Calculated properties

At the r²SCAN+rVV10 level, orthorhombic GaInSeS2 (Cmc21) shows an average volume per atom of 23.4 Å³/atom.
At the OFR2 level, tetragonal Ni4W (I4/m) (+2% uniaxial strain along [100]) shows an average volume per atom of 11.3 Å³/atom. When unstrained Ni4W (I4/m) is measured, the volume is 11.67 Å³/atom (diffraction).
At the r²SCAN level, tetragonal SrRbCl3 (P4/mbm) shows an average volume per atom of 34.0 Å³/atom.
According to rVV10, orthorhombic AlIn2As2N (Imm2) has an average volume per atom of 22.4 Å³/atom.
At the GGA-PBEsol level, monoclinic Sn4Se3S2 (Cm) shows an average volume per atom of 25.6 Å³/atom.
At the r²SCAN level, Ti2AlC (R-3m) shows an average volume per atom of 13.9 Å³/atom.
At the PET-OMat-S (machine-learned potential) level, orthorhombic Al3Ga2N5 (Imm2) (at 10 GPa) shows an average volume per atom of 10.5 Å³/atom.
At the HSE level, orthorhombic Al2Ru (Pnma) shows an average volume per atom of 13.7 Å³/atom.
At the r²SCAN level, LiO8 (C2) shows an average volume per atom of 10.1 Å³/atom.
According to BLYP, B2 RuHf (-1.5% uniaxial strain along [111]) has an average volume per atom of 17.6 Å³/atom. Experiment gives unstrained RuHf (Pm-3m) a volume of 16.77 Å³/atom (diffraction).
At the r²SCAN level, tetragonal NbTiHfGe (P4mm) shows an average volume per atom of 17.7 Å³/atom.
According to r²SCAN, NiAs-type MnSe (P63/mmc) has an average volume per atom of 19.7 Å³/atom. Experiment gives MnSe (P63mc) a volume of 24.70 Å³/atom (diffraction).
According to PET-OMat-S (machine-learned potential), cubic NbHf3N (Pm-3m) has an average volume per atom of 17.6 Å³/atom.
At the r²SCAN+rVV10 level, triclinic ReAgCl4 (P-1) shows an average volume per atom of 23.6 Å³/atom.
At the r²SCAN+U level, monoclinic CeRaCl4 (C2/c) shows an average volume per atom of 31.5 Å³/atom.
At the BEEF-vdW level, orthorhombic SnCu3 (Pmmn) shows an average volume per atom of 15.0 Å³/atom. Measurements on it find a volume of 14.05 Å³/atom (diffraction).
According to HISS, BeCdSeTe (Pmm2) has an average volume per atom of 25.1 Å³/atom.
At the LDA level, MgBrI (P63mc) (at 4 GPa) shows an average volume per atom of 25.6 Å³/atom.
According to r²SCAN+rVV10, triclinic WCu3Se5 (P-1) has an average volume per atom of 20.2 Å³/atom.
According to r²SCAN+rVV10, monoclinic BaPtCl6 (barium hexachloroplatinate) (C2/c) has an average volume per atom of 26.8 Å³/atom.
At the TM level, cubic FeSi (iron monosilicide) (Pm-3m) (-1% biaxial strain in the (110) plane) shows an average volume per atom of 10.1 Å³/atom.
At the r²SCAN+rVV10 level, monoclinic NpBi2Tl3S6 (C2/m) shows an average volume per atom of 27.0 Å³/atom.
At the r²SCAN+rVV10 level, orthorhombic In4SbP3 (Amm2) shows an average volume per atom of 27.6 Å³/atom.
At the r²SCAN+D3(BJ) level, triclinic C8H6BrN3O2 (P-1) (+1.2% biaxial strain in the (001) plane) shows an average volume per atom of 10.9 Å³/atom. In the lab, unstrained C8H6BrN3O2 (P-1) shows a volume of 11.27 Å³/atom (298 K, diffraction).